Simulation summary

CaNiCuAl intermetallic (space group #160) | r2SCAN | ρλ along the worst axis 26.0 ×10⁻¹⁶ Ω m²
alpha-Al2O3, Ge_{Al}-F_{O} associate | r2SCAN (remark: some electrons of F_O–Ge_Al(-3) may be the host's own) | metastable triple acceptor level (2-/3-) above E_v 6.50 eV
12R-PbI2 | r²SCAN+rVV10 shifted to the HSE06 gap | refractive index n (λ → ∞) 2.45 | clamped-ion dielectric permittivity ε(∞) 6.02 | refractive index at a wavelength of 589 nm 2.65 | birefringence in the long-wavelength limit 0.041 | birefringence at 589 nm 0.059 | V_d 9.8; vs measured: PbI2 (P-3m1): refractive index = 2.7, electronic permittivity = 7.2 (single crystal, in the basal plane, 300 K, spectroscopic ellipsometry)
Ta4Mn3Fe (space group Pmmm) | r2SCAN | DOS at E_F with SOC 0.48 per eV per atom | E_coh (SOC) 5.65 eV/atom
Nb2NiPt9 intermetallic (space group #123) | r2SCAN | computed E_gap 0.0 eV
NH4(HF)3F (space group #161) | r²SCAN+rVV10 | average vibrational frequency of the nitrogen atoms 641 cm⁻¹ | average vibrational frequency of the hydrogen atoms 1679 cm⁻¹ | average vibrational frequency of the fluorine atoms 227 cm⁻¹
titanium oxide TiO2 (space group #33) | HSE06 | lowest zone-center optical phonon frequency (negative if imaginary) 24.77 cm⁻¹
ScRu4Sn3 intermetallic (space group #139) | r2SCAN | interband contribution to ε_2 at 3 eV 13 | interband contribution to ε_2 at 5 eV 11
ordered MgTe0.5Se0.5 (space group #8) | r²SCAN+rVV10 and r²SCAN | largest thickness-shear coupling k² 2.9 % | maximum e_31,f 0.21 C/m² | largest piezoelectric energy harvesting (PEH) figure of merit 0.7 GPa
Al2(SO4)(OH)3Cl·6H2O (space group C2/c) | r²SCAN+rVV10 | Pugh's ductility index (B/G) 2.43 | longitudinal sound velocity 5.98 km s⁻¹ | shear sound velocity 3.08 km s⁻¹ | mean sound velocity v_m 3.45 km s⁻¹ | Debye temperature T_D 497 K | glass limit of κ_lat 1.6 W/(m·K)
FeRh5Pt6 intermetallic (space group #71) | r2SCAN | DOS(E_F) 1.19 per eV per atom
titanium chromium aluminum nitride Ti11CrAl6N6 (space group #157), (2-1-13) face | r2SCAN | surface energy γ 2.0 J/m²
a-La0.53Ti0.33Si0.14O1.735 | r²SCAN+rVV10 (remark: a learned potential made the glass) | electronic dielectric constant ε_el 4.11 | static permittivity ε_s 20.8
scandium yttrium aluminum nitride Sc2Y3AlN6 (space group #65) | PBEsol | enthalpy of formation -1.7 eV/atom
lanthanum silver oxide La2Ag2O5 (space group #12), neutral Va_{La}, lanthanum-rich environment | r2SCAN | unrelaxed E_form 12.90 eV | net magnetic moment change Δμ 0.0 μ_B
cesium palladium hydride Cs2PdH6 (space group #225) | r2SCAN | E_hull 0.0 meV per atom | cohesive energy E_c 2.45 eV/atom | calculated density 3.45 g/cm³
Lu2Cu(SO4)2(TeO3)2 (space group P-1) | r²SCAN+U | T_MFA 4.0 K | Curie–Weiss θ -4.2 K | spin wave (SW) bandwidth W_SW 2.1 meV | largest spin-wave velocity 1.7 km s⁻¹ | spin-wave velocity along the slowest direction 0.07 km s⁻¹
K3ZnNi2F9 (space group P4/mmm) | r²SCAN+U | magnetization M 0.0 Bohr magnetons per atom
Fr2GeF6 (space group #164) | r2SCAN | electron effective mass m* 0.46 mₑ
β-SiC | HSE06 with spin-orbit coupling where it matters, at 300 K | HSE06 hole DOS mass 2.83 mₑ
AuZn3 intermetallic (space group #194) | r2SCAN | cell volume per atom 15 Å^3/atom; vs measured: AuZn3 (Pm-3n): volume = 15.43 Å³/atom (diffraction)
Ti5Ta2Mo5 intermetallic (space group #12) | r2SCAN | interband contribution to ε_2 at 3 eV 19 | interband contribution to ε_2 at 5 eV 15
calcium lanthanum zinc arsenide CaLaZn2As2 (space group #164) | PET-OMat-S (machine-learned potential) (remark: without LO-TO splitting) | ω_max(Γ) 213 cm⁻¹
calcium palladium rhodium fluoride Ca4Pd3RhF16 (space group #2) | PBE0 | largest atom-resolved magnetic moment 0.52 μ_B | net magnetization 0.00 T
monoclinic Cu6Sn5(001) with a cubic TiRe(110) overlayer | r²SCAN+rVV10 | separation work 3.24 J/m² | shortest interatomic distance across the interface 2.50 angstrom | work function difference (TiRe minus Cu6Sn5) 0.45 eV
Y2Sc2Ge2N (space group #139) | PET-OMat-S (machine-learned potential) | lowest zone-center optical phonon frequency (negative if imaginary) 98.94 cm⁻¹
ordered PbSe0.2S0.8 (space group #139) | r²SCAN+rVV10 | electron effective mass m* 0.19 mₑ
P63/mmc Ru(0001) on P2/c NiWO4(120) | r²SCAN+rVV10 (remark: this method failed a lab check: work of separation) | separation work 1.04 J/m²
yttrium rhodium copper silicide Y2Rh2CuSi3 (space group #38) | r2SCAN | plasma frequency ω_p 3.9 eV | rms Fermi velocity 0.50 ×10⁶ m/s | electron–phonon coupling-weighted log-average phonon energy ħω_log 20 meV | root-mean-square phonon energy ħω_2 weighted by electron–phonon coupling 26 meV | λ⟨(ħω)²⟩ 210 meV² | λ-weighted median phonon energy 17 meV
FeCoNiZn intermetallic (space group #216) | r2SCAN | partial DOS of Fe 3d states at E_F per eV and Fe atom 0.095 | partial DOS of Co 3d states at E_F per eV and Co atom 0.15 | partial DOS of Ni 3d states at E_F per eV and Ni atom 0.13 | partial DOS of Zn 3d states at E_F per eV and Zn atom 0.009
erbium molybdenum oxide Er2Mo2O7 (space group #4) | r²SCAN+U | elastic shear modulus 68 GPa | E 178 GPa
substitutional C at the Al(001)/Ge(001) interface, on the Ge site, areal density 1.55 × 10¹⁴ cm⁻² | HSE06 (remark: another sort of site lies lower; an idealized interface; the same calculation in r2SCAN failed its lab check) | electron Schottky barrier height 0.58 eV | valence-band Schottky barrier 0.17 eV